Computed values

Crystal, Symmetry, System, Method, Remark, Result, lab value
Ba2ZnSnS5, No. 36, for T = 300 K, r²SCAN+rVV10, -, median speed (heat carriers along the best direction) 1.5 km/s; median lifetime (heat carriers along the best direction) 8.3 ps, -
Ba2PdAs2, No. 12, -, r²SCAN+rVV10, -, "electrons per atom (filled shells, Ba 5p) 6.0; band centre from the Fermi level (filled shells, Ba 5p) -13.22 eV; electrons per atom (filled shells, Pd 4d) 9.4; band centre from the Fermi level (filled shells, Pd 4d) -2.76 eV; electrons per atom (filled shells, As 4s) 1.8; band centre from the Fermi level (filled shells, As 4s) -10.01 eV", -
Hf2BCl2, R-3m, -, r²SCAN+rVV10, -, unscreened plasma energy of free electrons 4.01 eV; least unscreened plasma energy over polarisations 0.42 eV; lowest plasmon 11.71 eV; interband onset 1.26 eV; sunlight absorbed by an opaque piece 61 %, -
InGaAsBi, No. 156, -, HSE06, -, bulk modulus 49 GPa, -
MnPaSe3, No. 63, -, r2SCAN, -, energy of formation -1.36 eV per atom, -
K3Na2RhF9, No. 12, -, HSE06, -, sizes of the largest moments within atomic spheres (Rh) 0.62 μB, -
CeTcPH, No. 129, -, r2SCAN, -, volume 15.8 Å³ per atom, -
Rb2KCu3P2, R-3m, -, r²SCAN+rVV10, -, net moment 0.00 μB per atom, -
α-MnF4, -, -, r²SCAN+U, -, mean Bader basin volume (Mn) 6.4 Å³; mean Bader basin volume (F) 13.5 Å³, -
LaGa2, No. 191, [1-100] axis strained uniaxially by -1%, LDA, -, volume 22.4 Å³ per atom, "unstrained LaGa2 (P6/mmm): volume = 23.72 Å³/atom (293 K, diffraction)"
MnPO3F·2H2O, No. 2, -, r²SCAN+U+rVV10, -, field gradient Vzz (Mn) 1.46 ×10²¹ V/m²; field gradient's asymmetry (Mn) 0.57; quadrupole coupling size (Mn) 11.7 MHz; highest NQR line (Mn) 3.31 MHz; field gradient Vzz (P) 7.52 ×10²¹ V/m²; field gradient's asymmetry (P) 0.07, -
RbTlFeBr4, No. 4, -, r²SCAN+U+rVV10, -, energy above hull 35 meV/atom; density 4.71 g/cm³; formation energy with spin-orbit coupling -1.160 eV/atom, -
Ca2(C2O4)Cl2·2H2O, C2/m, "S on O's site, site 8j at 0.11 0.32 0.99", r²SCAN with HSE06 band edges, further charges may be stable, zero phonon line (electron capture at charge +1) 4.02 eV; relaxation energy (electron capture at charge +1) 1.27 eV; mean phonon energy (electron capture at charge +1) 70 meV; lower bound on the Huang Rhys factor (electron capture at charge +1) 18.2; classical barrier to nonradiative capture (electron capture at charge +1) 1.48 eV; emission peak if radiative (electron capture at charge +1) 2.74 eV, -
MgTaRh2, No. 139, -, r2SCAN, -, lattice constant a 4.251 Å; lattice constant c 6.732 Å, -
KMn8O16, P4/n, -, PBEsol, -, largest atomic moment 2.20 μB; magnetisation 0.00 T; size of the spin polarisation at Fermi level 0.00 %; lead of parallel spins over the best other order -90 meV per magnetic atom, -
Mg2CuAl3, No. 194, -, r2SCAN, -, permittivity at 633 nm (ε1) -23; permittivity at 633 nm (ε2) 33, -
AlVW2O8, No. 13, -, r²SCAN+U, -, largest atomic moment 1.57 μB; magnetisation 0.00 T; lead of parallel spins over the best other order -5 meV per magnetic atom, -
In2S3, No. 167, [0001] axis strained uniaxially by +1.5%, GLLB-SC, -, mean electron mass 0.11 electron masses, -
"Si(110)/CoSi interface, with Pt segregation", -, -, r²SCAN with HSE06 band edges, this method failed its lab check, electron barrier 0.71 eV; hole barrier 0.41 eV, -
OsGe2, No. 12, -, r²SCAN + SOC, "The undoped crystal's own electrons and holes change the coefficient by 10 μV/K or more up to 10²⁰ per cm³ at 300 K, up to 10²⁰ at 600 K and up to 10²¹ at 900 K, and the second set's often at heavier doping and lower temperature too. Those values hang on the overlap, and on giving electrons and holes the same relaxation time. HSE06 gives these bands a gap of 0.22 eV", undoped conductivity over relaxation time (300 K) 8.6 ×10¹⁸ per Ω m s; undoped conductivity over relaxation time (600 K) 15 ×10¹⁸ per Ω m s; undoped conductivity over relaxation time (900 K) 23 ×10¹⁸ per Ω m s, -
hexagonal perovskite Ba5Nb4O15, -, -, PET-MAD-S 1.6+D3(BJ) (machine-learned potential), without LO-TO splitting, top optical phonon 852 cm⁻¹, -
C3ClN, No. 11, 1.5 GPa, r²SCAN+D3(BJ), -, volume 15.4 Å³ per atom, -
Ag5Br4F, No. 160, -, r²SCAN+rVV10 shifted to the HSE06 gap, -, refractive index at long wavelengths 2.07; electronic permittivity 4.29; refractive index at 589 nm 2.08; birefringence at long wavelengths 0.136; birefringence at 589 nm 0.021; onset of direct absorption at 1 per μm 1.28 eV, -
Na2CaSnSTe3, No. 8, -, r2SCAN, -, shear modulus (Hill average) 5.09 GPa; Young's modulus (Hill average) 14.17 GPa; Poisson's ratio (Hill average) 0.392; longitudinal speed of sound in a polycrystal 2.883 km/s; transverse speed of sound in a polycrystal 1.215 km/s, -